DFT results

Cs₃Co₂O₅ (space group Cm) by r²SCAN+U => density ρ 4.11 g cm⁻³, energy above the lowest-energy combination of other phases 45 meV/atom
Ga3AlO6 (space group Cm), +1.6% biaxial strain in the (001) plane, other dimensions held by GFN1-xTB (tight binding) => strain energy E_s 4.953 meV/atom, mean in-plane stress (negative in compression) 4.313 GPa
InAlAs2 (space group P3m1), (11-20) surface, 10.4 Å film by DFT (PBEsol) => γ_surf 0.55 J m-2
TlSn₂F₅ (space group P2₁/m) by optB86b-vdW => magnetic moment per atom 0.00 μB per atom
NaSbS₂ (sodium antimony disulfide) (space group C2/m) by HSE06 hybrid DFT => theoretical electronic band gap 0.89 eV [experiment: NaSbS2 (C2/c): optical gap 1.73 eV (at room temperature, by diffuse reflectance, on a powder)]
ilmenite NiTiO3 (space group R-3) by DFT (PBE) => V/N 10.2 Å³/atom [experiment: volume 10.11 Å³/atom (diffraction)]
RaZrS₃ (space group Pm3̄m) by a fit to the RPA's screening (on r²SCAN's bands) => screening parameter μ 1.26 Å⁻¹
HfZrTiN3 (space group I4mm) by DFT (PBEsol) => V/N 11.0 Å³/atom
cubic antiperovskite K₃OI by HSE06 hybrid DFT => theoretical electronic band gap 2.34 eV
NdNiSi₂ (space group Cmcm) by r2SCAN meta-GGA (remark: 4f moments left out) => magnetic moment per atom 0.00 μB per atom
MgCr₂Be₃ (space group P6₃/mmc) by r2SCAN meta-GGA => density ρ 3.64 g cm⁻³, atomization energy per atom 3.26 eV per atom, density of states at the Fermi level 0.029 per eV per atom
Sr₃Bi₂Mn₂O₉ (space group Imm2) by r2SCAN meta-GGA (remark: the magnetic order is undecided) => site magnetic moment (max.) 3.09 Bohr magnetons, μ_0M 0.37 T, magnitude of the spin polarisation of the Fermi-level density of states 50 %, lowest energy among non-FM spin configurations, referenced to FM 0.0 meV per magnetic atom